Calculated properties

hybrid DFT (HSE06) run on Hf1 O3 Zn1 (space group R-3) finished: computed smallest direct gap = 6.024 eV
hybrid DFT (HSE06) run on Ca1 La2 O6 Zr1 (space group R3), on the lattice of CaY2ZrO6 finished: computed smallest direct gap = 6.312 eV
DSH run on Ba1 Mo2 O8 Sr1 (space group Pm), +1.6% biaxial strain in the (100) plane finished: computed smallest direct gap = 7.596 eV; vs experiment: Ba1 Mo2 O8 Sr1 (alloy, I41/a): band gap = 4.71 eV (nanostructure, UV-visible absorption)
DFT-LDA run on CsAuSe2 (space group P4/mbm) finished: computed smallest direct gap = 1.138 eV
hybrid DFT (HSE06) run on Ba2BiSbO6 (space group R-3), +2% biaxial strain in the (0001) plane finished: computed smallest direct gap = 3.870 eV
PBEsol+SOC run on Ag1 Al1 Se4 Si1 (space group I-4), -2% uniaxial strain along [001] finished: computed smallest direct gap = 1.990 eV
SCAN run on N3 Rb1 (space group P4/mmm), on the lattice of KN3 finished: computed smallest direct gap = 4.285 eV
hybrid DFT (HSE06) run on ordered Ga0.2Al0.8P (space group I-4), on the lattice of GaAl4As5 finished: computed smallest direct gap = 2.889 eV
HISS run on Bi1 Cd1 P1 Sr2 (space group P2_1/m), on the lattice of Sr2ZnPBi finished: computed smallest direct gap = 0.922 eV
hybrid DFT (HSE06) run on CdPtSn2O6 (space group Cmmm), at 1.5 GPa (remark: doubtful) finished: computed smallest direct gap = 1.572 eV
r2SCAN+D3(BJ) run on ScSbSe3 (space group P21/m), -0.8% biaxial strain in the (001) plane finished: computed smallest direct gap = 1.034 eV
evGW0@r2SCAN run on AuCl3 (space group P21/c), +1.5% biaxial strain in the (001) plane finished: computed smallest direct gap = 3.715 eV, median energy of the optical transitions = 8.649 eV
QSGW run on delafossite AgAlO2 (space group R-3m) finished: computed smallest direct gap = 4.864 eV
TASK run on Al3 Cu1 Ga1 In1 Se8 (space group R3m) finished: computed smallest direct gap = 0.595 eV
hybrid DFT (HSE06) run on Ag1 Al1 In1 Li1 S4 (space group I-4) finished: computed smallest direct gap = 3.080 eV, hole mass (harmonic mean over directions) = 1.481 m_e
B3PW91 run on Po1 Se4 Te1 (space group P2/m), +5.4% shear strain between [100] and [010] finished: computed smallest direct gap = 0.946 eV
MVS run on B3 Ga4 N7 (space group R3) finished: computed smallest direct gap = 4.199 eV
hybrid DFT (HSE06) run on Na2 Se3 Si1 (space group P2_1/c) finished: computed smallest direct gap = 3.035 eV
DSH run on KRbLa2O4 (space group P-6m2) finished: computed smallest direct gap = 6.578 eV
hybrid DFT (HSE06) run on (010) Cu2 Hg1 S3 Se1 Si1 surface (space group Cm), 3.9 Å film finished: computed smallest direct gap = 2.548 eV
DD-r2SCANH run on zinc-blende Si0.5Ge0.5 finished: computed smallest direct gap = 2.494 eV
HISS run on LiInS2 (space group Pna21) finished: computed smallest direct gap = 3.833 eV; vs experiment: band gap = 3.6 eV
hybrid DFT (HSE06) run on Cd1 Mg2 Te6 Zn3 (space group P3m1), +2.4% biaxial strain in the (0001) plane, other dimensions held finished: computed smallest direct gap = 1.906 eV
r2SCANh run on O4 Sc1 Y1 (space group Cm), +2% biaxial strain in the (010) plane, other dimensions held finished: computed smallest direct gap = 5.029 eV